At the PET-OMat-S+D3(BJ) (machine-learned potential) level, Mg3PbSe4 (P-43m) shows a shear modulus (VRH average) of 2.53 GPa, an aggregate Young's modulus Y (VRH) of 7.43 GPa, a C11 of 49.60 GPa, a C12 of 38.08 GPa, a C44 of 1.35 GPa and a ν (Hill average) of 0.470.

According to r2SCAN meta-GGA, HfNbC2 (No. 166) (in the HfZrC2 lattice) has a D(E) averaged from about 0.2 eV below to about 0.2 eV above EF of 0.333 states/eV per atom, an average electron speed at the Fermi level of 6.251 10⁵ m/s, a directionally averaged bare plasma frequency of 5.530 eV, an in-plane Drude plasma frequency of 5.459 eV, a c-axis unscreened plasma energy of 5.668 eV and a directionally averaged resistivity–mean free path product of 11.03 10⁻¹⁶ Ω m².

At the r2SCAN meta-GGA level, Zn3MnTe4 (No. 160) shows a volumetric mass density of 5.40 g/cc, an E_hull (compound itself excluded from the hull) of 4 meV/atom and a cohesive energy of 2.66 eV atom⁻¹.

According to r2SCAN+rVV10, LiOH (Cc) has a calculated smallest direct band-gap energy Eg,dir of 5.31 eV.

At the GFN1-xTB (tight binding) level, zinc-blende BP (at a pressure of 20 GPa) shows a volume per atom of 11 Å³ per atom. Experiment gives BP (F-43m) at ambient pressure a volume of 11.68 Å³/atom (diffraction).

At the r2SCAN meta-GGA level, Li2Ca2BeO4 (No. 12) shows a volumetric mass density of 2.83 g/cc and a cohesive energy of 5.07 eV atom⁻¹.

According to RPBE, Ca2BiF7 (No. 44) (compare: mixture) has a RPBE equilibrium volume of 15.78 Å³ per atom and an E_form (GGA-RPBE) of -3.112 eV atom⁻¹.

At the DFT-LDA level, an atomically thin sheet of ordered Hf0.5Zr0.5Se2 (No. 12) (1 monolayer) shows a calculated electronic band gap of 0.2 eV.